According to r2SCAN with independent particles and HSE06's gap, Mo₂MgO₇ (#14) has an α(589 nm) of 0.00 per μm. According to r2SCAN, Ca2P2Se6 (P21/c) has a V/N of 25.3 Å³/atom. When it is measured, the volume is 24.90 Å³/atom (diffraction). According to r2SCAN, SnSi3 (P-4m2) has a V/N of 23.4 Å³/atom. According to PBE, Al₂AgTi (#123) has a V/N of 16.3 Å³/atom. According to PBEsol with the coupling to phonons, InNbTi₂ (#225) has a Sommerfeld coefficient of 11.26 mJ/(mol K²). At the DD-RSH-CAM with spin-orbit coupling level, ZnBeSe₄C₄N₄ (#81) shows a computed band-gap energy of 6.14 eV. At the r2SCAN+U level, CuNiF4 (I41md) shows a volumetric mass density of 4.94 g/cm^3 and an energy relative to the most stable decomposition products of 18 meV/atom. At the r2SCAN level, NaLiZrF6 (P-31m) shows a formation energy per atom of -3.65 eV atom⁻¹.